Simulation summary

Compound & Symmetry & System & Functional & Remark & Result & lab value \\
\hline
Y$_{2}$O$_{3}$ & Pn-3m & - & r2SCAN & - & mass per unit volume 4.98 g/cm^3; energy above the lowest-energy combination of other phases 504 meV/atom; cohesion energy 6.72 eV/atom; N(E$_{F}$) 0.11 per eV per atom & Y2O3 (cubic, Ia-3): density 5.03 g/cm³ (theoretical density), cohesive energy 7.27 eV per atom (atomization enthalpy at 298 K, thermochemical cycle) \\
RhCu & I4$_{1}$/amd & - & PBEsol & - & bulk modulus B$_{0}$ 226 GPa & - \\
YHg$_{3}$ & P6$_{3}$/mmc & - & r2SCAN & - & elastic shear modulus 14.6 GPa; Young's modulus 41.1 GPa; Poisson's ratio (μ) 0.40; mass per unit volume 12.3 g/cm^3; bulk modulus B 69.9 GPa; Ranganathan–Ostoja-Starzewski anisotropy index 1.8 & - \\
TiSbS2 & C2/c & - & r2SCAN & - & ρλ along the worst axis 20.0 ×10⁻¹⁶ Ω m² & - \\
Ca$_{2}$PdO$_{4}$ & Pbam & $\mathrm{V_{O}}$ center, at (x, y, z) = (0.21, 0.05, 0), Wyckoff 4g & r2SCAN with HSE06 band edges & further charges may be stable & unpaired electron count at charge 0 0.00; unpaired electron count at charge -1 1; unpaired electron count at charge -2 0.00 & - \\
C$_{15}$H$_{8}$O$_{4}$ & P-1 & - & r2SCAN+rVV10 & - & average partial charge on carbon by Bader partitioning 0.22 e; average partial charge on hydrogen by Bader partitioning 0.17 e; average partial charge on oxygen by Bader partitioning -1.18 e & - \\
amorphous In57Ga33Si10 oxide & - & - & r2SCAN+rVV10 & a learned potential made the glass & 300 K min. thermal conductivity (Cahill-Pohl) 0.93 W/mK; Cahill–Pohl κ$_{min}$ in the high-temperature limit 1.0 W/mK; longitudinal sound velocity v$_{l}$ 4.99 km s⁻¹; shear wave speed 2.60 km s⁻¹ & - \\
La3YRu8P8 & P4/mmm & - & r2SCAN & - & EFG V$_{zz}$ (Y) -3.97 ×10²¹ V/m²; η of the EFG at Y 0.00 & - \\
SiC & P-6m2 & +0.5% uniaxial strain along [11-20] & r2SCAN+rVV10 & - & volume 14 Å3/atom & unstrained SiC (R3m): volume 10.35 Å³/atom (diffraction) \\
MgSc$_{2}$S$_{4}$ & Cmcm & - & r2SCAN & - & volume 20 Å3/atom & MgSc2S4 (Fd-3m): volume 21.43 Å³/atom (diffraction) \\
(100) Ba$_{2}$NiReO$_{6}$ surface & Fm-3m & top layer half a plane of Ba, then O & r2SCAN & - & tensile surface stress τ averaged over in-plane directions 2.5 N/m & - \\
S & P3$_{2}$21 & - & HSE06+D3 & - & unit-cell parameter a 8.031 Å; unit-cell parameter c 4.326 Å; mass per unit volume 1.983 g/cm^3; average nearest-neighbor distance ⟨d$_{NN}$⟩ 2.041 Å; shortest S nearest-neighbour distance 2.039 Å; longest S bond length in the first coordination shell 2.044 Å & S (S8 molecular solid, Fddd): density 2.07 g/cm³ (298 K) \\
Co2CrV3(PO4)6 & P1 & - & r2SCAN+U & - & bulk modulus B$_{0}$ 151 GPa & - \\
low-temperature monoclinic BaBiO3 & P21/c & at 300 K & r2SCAN & - & third- to second-order force ratio F$_{3}$/F$_{2}$ in percent at classical thermal displacements 20; 100 × τ$_{4ph}$⁻¹/τ$_{total}$⁻¹ for heat-carrying modes 21; wave-like tunneling share of κ$_{L}$ in percent 40 & - \\
Y$_{2}$IrGe$_{2}$ & P4/mbm & - & r2SCAN & elastically unstable & single-crystal elastic constant C11 83.8 GPa; single-crystal elastic constant C12 211 GPa; single-crystal elastic constant C13 74.2 GPa; single-crystal elastic constant C33 207 GPa; single-crystal elastic constant C44 75.5 GPa; single-crystal elastic constant C66 93.1 GPa & - \\
BaSr$_{2}$ZnSi$_{2}$O$_{8}$ & P-3m1 & - & PBEsol & - & static dielectric constant ε$_{0}$ 21 & - \\
Fe$_{3}$Pt$_{2}$Ni$_{7}$ & P4/mmm & - & r2SCAN+rVV10 & - & density of states within about 0.4 eV of the Fermi energy 0.607 states/eV per atom; spin polarization near the Fermi level -58.99 %; maximum atom-resolved spin moment 3.348 μB & - \\
FeCoZnGe & I-4m2 & - & r2SCAN & - & absorptive part of the interband relative permittivity at 0.5 eV 20; absorptive part of the interband relative permittivity at 0.75 eV 29; absorptive part of the interband relative permittivity at 1 eV 33; absorptive part of the interband relative permittivity at 1.25 eV 32; absorptive part of the interband relative permittivity at 1.5 eV 32; absorptive part of the interband relative permittivity at 2 eV 21 & - \\
Ag2Au & I4/mmm & - & EAM (force field) & - & min. optical phonon freq. at Γ (imag. as negative) 83.92 cm⁻¹ & - \\
GdNb$_{4}$Se$_{8}$ & P6$_{3}$/mmc & - & r2SCAN & - & elastic shear modulus 39 GPa; Young's modulus 97 GPa & - \\
BaRhO$_{3}$ & R-3m & - & r2SCAN & - & ρλ along the worst axis 121 ×10⁻¹⁶ Ω m²; spin polarization of the current -100 % & - \\
MgZrAg$_{2}$ & P4/mmm & - & r2SCAN & - & bandwidth of hyperbolic dispersion 0.00 eV; mean interband ε″ (800–2500 nm) 27 & - \\
rosiaite-type CaSb$_{2}$O$_{6}$ & - & T = 300 K & r2SCAN & - & median heat-carrier speed in the most thermally conductive direction 2.5 km s⁻¹; median relaxation time τ of the heat carriers in the direction of maximum thermal conductivity 14 ps & - \\
Bi2S2Te & C2/m & - & rVV10 & - & Γ-point frequency of the computational cell's topmost phonon branch 225.4 cm⁻¹ & - \\